SnSe with Na impurities at 10^20 cm⁻³, grown at 700 °C under conditions corresponding to 1 on a scale from anion-poor (0) to anion-rich (1) | r2SCAN | log₁₀ of the free-hole density n_h in cm⁻³: 20.44 | compensating charge density (log10 of the value in cm⁻³): 16.09 | supersaturation Δμ: -0.222 eV
rhombohedral KNbO3 | DFT (r2SCAN) | theoretical direct band gap: 3.470 eV
GaSiS (space group P-3m1) | r2SCAN+rVV10 | total magnetic moment per atom: 0.00 Bohr magnetons per atom
K4Ac7Cl25 (space group P21/m) | DFT (r2SCAN) | density ρ: 4.23 g/cm^3 | ΔE vs. competing phases: 2 meV atom⁻¹ | atomization energy per atom: 4.44 eV/atom
Ru2ZrGa (space group Fm-3m) | DFT (r2SCAN) | E_form: -0.61 eV/atom
LiCrO2 (space group Fd-3m) | hybrid DFT (HSE06) | theoretical band gap: 4.97 eV
PtRhSBr5 (space group P-1) | r2SCAN+rVV10 | E_form: -0.46 eV/atom
VNbCN (space group P3m1), (11-20) surface, 4.4 Å film | DFT-PBE | DOS near E_F (about ±0.2 eV): 0.816 states/eV per atom
K2PbO2 (space group Cm) | DFT (r2SCAN) | density ρ: 4.66 g/cm^3 | ΔE vs. competing phases: 57 meV atom⁻¹ | atomization energy per atom: 3.39 eV/atom
B1 ZrN, at 2.5 GPa | DFT-PBEsol | a-axis length: 4.541 Å | density ρ: 7.466 g/cm^3 | mean nearest-neighbor separation: 2.270 Å | min. Zr–1NN distance: 2.270 Å | largest Zr–ligand distance in the first coordination shell: 2.270 Å | volume strain ε_V: -0.907 % [experimental value: ZrN (Fm-3m) at ambient pressure: density 7.32 g/cm³ (theoretical density); ZrN (rock salt, Fm-3m) at ambient pressure: a = 4.61 Å]
2H-AgAlO2 | DFT-PBEsol (remark: without LO-TO splitting) | highest-frequency Γ mode without LO–TO splitting: 782 cm⁻¹ [experimental value: AgAlO2 (3-layer polytype, R-3m): highest zone-centre phonon 711 cm⁻¹ (powder, Raman)]
NiFe2O4 (space group P-1) | r2SCAN+U | density ρ: 5.33 g/cm^3 | ΔE vs. competing phases: 39 meV atom⁻¹ [experimental value: NiFe2O4 (trevorite, Fd-3m): density 5.164 g/cm³ (observed specific gravity, natural mineral)]
FeF3 (space group Im-3) | DFT (r2SCAN) | maximum atomic magnetic moment μ_max: 3.98 Bohr magnetons | magnetization: 0.00 T | lowest energy among non-FM spin configurations, referenced to FM: -202 meV per magnetic atom [experimental value: FeF3 (R-3c): saturation magnetisation 0.004 T (300 K, weak ferromagnetic moment); FeF3 (pyrochlore, Fd-3m): ordered moment 3.32 μB (for Fe, neutron diffraction)]
AuAlGa (space group F-43m) | r2SCAN+D3(BJ) (remark: doubtful: it includes the strain energy of another functional's geometry) | E_mix (ref. AuGa2 and AuAl2, both Fm-3m): -0.132 meV atom⁻¹
r-BN, nanosheet, 4 layers | r2SCAN+rVV10 | cleavage energy: 0.42 J/m^2
ZrPtGe (space group Pnma) | DFT (r2SCAN) | theoretical band gap: 0.00 eV